DFT results

DFT (r2SCAN) gives Sc4RhCo2Hg (space group R-3m) (+2.4% biaxial strain in the (0001) plane) a computed bandgap energy of 0.00 eV.
hybrid DFT (HSE06) gives GdO(NO3) (space group Aem2) a computed bandgap energy of 4.71 eV.
hybrid DFT (HSE06) predicts that SrYAuS3 (space group P21/m) has a computed bandgap energy of 0.88 eV.
HISS gives the (010) facet of La6GeSe5 (space group C2/m) (6.4-Å-thick slab) a computed bandgap energy of 0.00 eV.
hybrid DFT (HSE06) predicts that TlNbF8 (space group Amm2) has a computed bandgap energy of 3.33 eV.
DFT (PBEsol) gives the (101) facet of MgY8S4 (space group I4/m) (7.3-Å-thick slab) a computed bandgap energy of 0.00 eV.
HSE12s+SOC predicts that CaLaTi2O6 (space group R32) has a computed bandgap energy of 0.00 eV.
r2SCAN+rVV10 gives VTe2 (space group C2/m) a computed bandgap energy of 0.00 eV.
PBE0 predicts that Li2EuGeS4 (space group I-42m) (on the r2SCAN structure) has a computed bandgap energy of 2.86 eV. Measurements on it find a band gap of 2.54 eV.
DFT (PBEsol) gives YHgPb (space group P63mc) a computed bandgap energy of 0.00 eV.
LMBJ predicts that NaHgTe (space group C2/m) has a computed bandgap energy of 1.55 eV.
hybrid DFT (HSE06) predicts that MgAg2SiTe4 (space group I-42m) (-0.5% uniaxial strain parallel to [110]) has a computed bandgap energy of 1.42 eV.